DFT results

r2SCAN+rVV10 shifted to the HSE06 gap gives BaLaSe₂F (P4/nmm, tetragonal) an ordinary-ray index of refraction at a wavelength of 589 nm of 2.38 and a refractive index nc at 589 nm of 2.54.
LDA predicts that SrRhGa (P4/nmm) (+0.75% biaxial strain in the (001) plane) has an atomic volume of 22.4 Å³ per atom.
r2SCAN+rVV10 gives ordered VTe₁.₅Se₀.₅ (Pm, monoclinic) a modulus of rigidity (G) of 21.5 GPa, a modulus of elasticity of 54.2 GPa, a Poisson's ratio σ of 0.26, a mass density of 6.39 g cm⁻³, a hydrostatic bulk modulus of 35.1 GPa and a universal anisotropy index (5G_V/GR + KV/KR − 6) of 1.7.
r2SCAN predicts that Na₅BaHg₂ (Immm, orthorhombic) has a mass density of 4.01 g cm⁻³, a ΔE vs. competing phases of 8 meV/atom, an atomization energy per atom of 1.26 eV per atom and a DOS at the Fermi level of 0.46 per eV per atom.
PBEsol gives Ti₂AgAl₃ (P3m1, trigonal) a lowest Γ-point phonon frequency excluding acoustic modes (imaginary reported as negative) of 54.94 cm⁻¹.
LDA gives La₂Cu₂O₅ (Pbam, orthorhombic) (+2.4% biaxial strain parallel to (001), zero out-of-plane strain) a D(E) averaged from about 0.4 eV below to about 0.4 eV above EF of 0.250 states/eV per atom.
r2SCAN+U and HSE06 gives Ba2MnSi2O7 (P-421m) a high-frequency dielectric constant of 2.84, an ionic dielectric constant of 5.55, a refractive index of 1.68, a birefringence magnitude of 0.006, a normal-incidence reflectance below the band gap of 0.065 and an electronic part of the polarisability (αel) of 17.0 Å³ per formula unit.
r2SCAN gives Ba2GaO3 (Cmc21) (remark: the magnetic order is undecided) a net magnetic moment μ of 0.08 Bohr magnetons per atom.
r2SCAN gives NaNS2O4F2 (P21/c) a nearest-neighbour S–O distance of 1.42 angstrom, a nearest-neighbour N–S distance of 1.57 angstrom, a nearest-neighbour S–F distance of 1.57 angstrom and a nearest-neighbour Na–O distance of 2.29 angstrom.
r2SCAN+rVV10 predicts that NH₄AgMoS₄ (I-4, tetragonal) has an Ag-site Vzz of -5.67 ×10²¹ V/m², an EFG asymmetry (Ag) of 0.00, a Mo-site Vzz of 1.82 ×10²¹ V/m², an EFG asymmetry (Mo) of 0.00, a Mo quadrupolar coupling constant CQ (absolute value) of 0.971 MHz and a highest nuclear quadrupole resonance frequency of molybdenum of 0.291 MHz.
r2SCAN predicts that tetragonal lanthanum iron oxyarsenide (600 K) has a κ_lat of 5.2 W/(m K), a lattice thermal conductivity κl in the absence of isotopic disorder of 5.2 W/(m K), a phonon thermal conductivity κph in grains of size 100 nm of 3.8 W/(m K), a lattice contribution to the thermal diffusivity of 2.4 mm²/s, an isochoric heat capacity Cv of 2.20 MJ/(m³ K) and a Cv-weighted anharmonic phonon linewidth as % of frequency of 2.8.
HSE06 predicts that C₁₆H₁₄O₅ (P-1, triclinic) has a calculated band gap Eg of 2.48 eV.
HSE06 predicts that Si(Sn)⁰ in SnSi₅CGe₅ (Pmm2, orthorhombic) (simulation box of 48 atoms) has a D(E) averaged from about 0.4 eV below to about 0.4 eV above EF of 0.048 states/eV per atom.
r2SCAN gives ordered LaGe₁.₅Si₀.₅ (Imm2, orthorhombic) a reflectivity (450 nm) of 50 %, a reflectivity (550 nm) of 55 %, a reflectivity (633 nm) of 59 % and a reflectivity (650 nm) of 59 %.
r2SCAN predicts that lithium bisulfide (Pmc2₁, orthorhombic) has an atomic volume of 15.7 Å³ per atom. When it is measured, the volume is 15.81 Å³/atom (diffraction).
r2SCAN shifted to the HSE06 gap predicts that SrAg₂GeSe₂S₂ (C2, monoclinic) has a calculated blueshift of the absorption onset from the bandgap of 1.36 eV, a direct absorption edge (α = 10 μm⁻¹) of 3.09 eV, an absorption coefficient at 589 nm from direct transitions of 0.45 per μm and a theoretical maximum power conversion efficiency of a 0.5 μm thick solar cell from direct absorption of 8.7 %.
r2SCAN+rVV10 predicts that LaAcTh₂Sb₄ (P2/m, monoclinic) has a mean La Bader volume of 25.0 Å3, a mean Ac Bader volume of 27.6 Å3, a mean Th Bader volume of 25.9 Å3 and a mean Sb Bader volume of 42.3 Å3.
r2SCAN predicts that Ag₄Au₄Bi (I4/mmm, tetragonal) has an Ag-site Vzz of 1.79 ×10²¹ V/m², an EFG asymmetry (Ag) of 0.71, a Bi-site Vzz of -25.9 ×10²¹ V/m², an EFG asymmetry (Bi) of 0.00, a Bi quadrupolar coupling constant CQ (absolute value) of 264 MHz and a highest nuclear quadrupole resonance frequency of bismuth of 44.1 MHz.
r2SCAN predicts that Na₄Li₅(BO₃)₃ (C2/c, monoclinic) has a conduction-band density-of-states effective mass of 0.60 m₀, an effective density of states in the conduction band at 300 K of 1.2e+19 cm^-3, an energy separation to the next conduction band of 1.28 eV, a hole effective mass of 13 m₀, a density-of-states mass md* for holes of 14 m₀ and a valence-band effective DOS at 300 K of 1.2e+21 cm^-3.
r2SCAN gives ScRuGe₂ (Pbam, orthorhombic) an average Bader charge of Sc of 1.55 e, an average Bader charge of Ru of -0.68 e and an average Bader charge of Ge of -0.44 e.
r2SCAN predicts that Gd₆NpO₁₂ (R-3, rhombohedral) has a local magnetic moment on Np of 1.03 μ_B.
r2SCAN+SOC predicts that Cr₂NiPd₉ (P4/mmm, tetragonal) has an orbital moment of Ni for c-axis magnetisation of 0.103 μ_B and a local orbital moment on Ni for spin quantisation along the a axis of 0.104 μ_B.
LDA gives V2Pt9Au (P4/mmm) a D(E) averaged from about 0.4 eV below to about 0.4 eV above EF of 1.085 states/eV per atom, a DOS spin polarization near EF of 18.60 % and a largest on-site spin moment of 0.465 μ_B.
r2SCAN shifted to the HSE06 gap gives AgH₃C₅O₃S (P-1, triclinic) a direct absorption edge (α = 1 μm⁻¹) of 3.81 eV, a calculated blueshift of the absorption onset from the bandgap of 0.10 eV, a direct absorption edge (α = 10 μm⁻¹) of 3.83 eV, an absorption coefficient at 589 nm from direct transitions of 0.00 per μm and a theoretical maximum power conversion efficiency of a 0.5 μm thick solar cell from direct absorption of 0.2 %.
r2SCAN gives Li₂In₂SiS₆ (Cc, monoclinic) a highest linear electro-optical (Pockels) coefficient of 1.94 pm/V, a maximum electro-optic figure of merit n³r of 19.8 pm/V and a largest n³r divided by the dielectric constant along the field of 2.03 pm/V.
r2SCAN+U predicts that Ac₂FeNpO₈ (P-1, triclinic) has a conduction-band density-of-states effective mass of 21 m₀, an effective density of states in the conduction band at 300 K of 2.5e+21 cm^-3, an energy separation to the next conduction band of the same spin of 0.51 eV, an energy distance to the bottom of the conduction band of opposite spin of 0.00 eV, a hole effective mass of 6.8 m₀ and a density-of-states mass md* for holes of 5.9 m₀.
AM05 gives Cs₃Rb₂AuBiSb (R3m, rhombohedral) (remark: doubtful: it includes the strain energy of another functional's geometry) a ΔE_mix vs. R-3m Cs₃Rb₂AuBi₂ and R-3m Cs₃Rb₂AuSb₂ of 0.457 meV/atom.
r2SCAN gives CaRuO₄ (I4₁/amd, tetragonal) (300 K) a median phonon MFP for thermal transport of 11 nm, a median vg of heat-carrying phonons of 2.6 km s⁻¹ and a thermal-conductivity-weighted median phonon lifetime of 3.9 ps.
r2SCAN+rVV10 gives amorphous Hf50Lu30La12Si8 oxide (remark: a learned potential made the glass) a ρ of 8.50 g cm⁻³.
r2SCAN gives the (100) surface of Ga4GeSb2Te (I-42m) (12.1 Å film) a conduction band minimum below the vacuum level of 3.85 eV.
r2SCAN gives the (100) surface of CaTaRh2 (P4/mmm) (ending in half a plane of Rh over CaTa) a work function Φ of 3.69 eV.
HSE06 predicts that Rb₂MnVF₆ (Fm-3m, cubic) has a highest Mn on-site moment magnitude within atom-centered spheres of 4.27 μ_B and a highest V on-site moment magnitude within atom-centered spheres of 2.28 μ_B.